compound & symmetry & system & lab value & theory & remark & result \\
\hline
Cd1 Mg2 S4 Zn1 & Pm & - & - & PBE & - & CBM effective mass 0.20 m_e \\
Cl1 H2 O1 & Cm & - & - & r2SCAN+D4 & - & mass per unit volume 1.29 g/cm³; signed distance to the hull of all other phases (positive above) 65 meV atom⁻¹ \\
C3 Nb1 Ta2 & I4/mmm & - & - & MACE-MPA-0 (machine-learned potential) & - & bulk modulus 368 GPa \\
Ti & Fm$\bar{3}$m & - & - & LAK & - & density of states within about 0.4 eV of the Fermi energy 1.484 states/eV per atom \\
Ba1 O3 Re1 & Pn$\bar{3}$ & - & - & r2SCAN & - & mass per unit volume 8.62 g/cm³; signed distance to the hull of all other phases (positive above) 154 meV atom⁻¹; atomization energy per atom 5.82 eV atom⁻¹; N(E$_F$) 0.23 per eV per atom \\
Ag1 Na1 Te6 & R$\bar{3}$m & - & - & r2SCAN+rVV10 & - & formation energy per atom -0.08 eV atom⁻¹ \\
NaFe5O8 & C2/m & - & - & r2SCAN+U & - & theoretical E$_g$ 0.83 eV \\
Cd7 In2 Te10 & C2 & - & - & r2SCAN+rVV10 & - & mass per unit volume 5.74 g/cm³; signed distance to the hull of all other phases (positive above) 7 meV atom⁻¹; atomization energy per atom 2.58 eV atom⁻¹ \\
B1 ZrN & - & -0.75% biaxial strain in the (001) plane & unstrained ZrN (rock-salt, Fm-3m): resistivity = 13.6 μΩ cm (bulk, approximate) & PBEsol & - & ρ(300 K) 10.7 μΩ-cm \\
N2 Nb1 Ta1 & P$\bar{6}$m2 & - & - & r2SCAN & - & softest optical mode frequency at q = 0 (negative if unstable) 180.4 cm-1 \\
Ca1 Cd2 P2 & P$\bar{3}$m1 & +1.2% biaxial strain in the (0001) plane & unstrained Ca1 Cd2 P2 (P-3m1): volume = 22.28 Å³/atom (diffraction) & LDA & - & volume per atom 21.2 Å³/atom \\
MgHfNi2P2 & P21/m & - & - & r2SCAN & - & mass per unit volume 7.78 g/cm³; atomization energy per atom 4.92 eV atom⁻¹; N(E$_F$) 0.229 per eV per atom \\
Al1 As1 O3(0001) & R$\bar{3}$ & - & - & r2SCAN+rVV10 & - & E$_{vac}$ − E$_{CBM}$ (semilocal DFT) 1.74 eV; surface ionisation energy I at the semilocal level 5.94 eV \\
NiAs-type ScTe & - & - & - & PBEsol & - & volume per atom 24.5 Å³/atom \\
Ta2Ag & P-3m1 & on the lattice of Mo2Ag & - & LDA & - & density of states within about 0.2 eV of the Fermi energy 0.912 states/eV per atom; avg. Fermi velocity v$_F$ 3.734 10⁵ m/s \\
Cl6 Cs2 Tl1 & Fm$\bar{3}$m & - & - & r2SCAN+rVV10 & - & volume per atom 30.0 Å³/atom \\
Au1 H1 La1 Si1 & P3m1 & - & - & PBEsol & - & formation energy per atom -0.75 eV atom⁻¹ \\
Be3 Rh1 & Pm$\bar{3}$m & no spin & - & PBE & - & volume per atom 9.6 Å³/atom \\
Janus SnSSe & P3m1 & sheet, 1 layer & - & LDA & - & cleavage energy 0.20 J m-2 \\
Tl4BaV2O8 & Cm & - & - & r2SCAN+rVV10 & - & formation energy per atom -2.08 eV atom⁻¹ \\
Co3 Mn1 S4 & Pm & - & - & r2SCAN & - & theoretical E$_g$ 0.33 eV \\
wurtzite GaAs & P63mc & - & GaAs (phase not stated): band gap = 1.43 eV (low-temperature grown) & GW (G₀W₀@PBE) & - & theoretical E$_g$ 1.18 eV \\
Al1 As2 Ga1 & P3m1 & on the lattice of AlGaP2 & - & PBE & - & static dielectric constant ε$_0$ 11.9 \\
Pd2GaAl2 & P-3m1 & wavelength: 633, thickness: 10 & - & PBEsol, for the best-conducting or the mean polarisation & above a zero of ε1 at 2.77 eV that is too damped to count & lowest plasmon energy for the electric field along the most conductive direction or averaged over directions 15.92 eV \\